Al₄GaAs₂Sb₃ (I4̄m2, no. 119), (001) in-plane biaxial strain of -0.5%; HSE06; calculated band gap 1.58 eV
ZnV2O4 (I41/amd); vdW-DF2; density of states within about 0.4 eV of the Fermi level 0.626 states/eV per atom; largest spin moment on one atom 1.636 μB [experimental value: ordered moment = 0.65 μB (for V, 1.8 K, neutron powder diffraction)]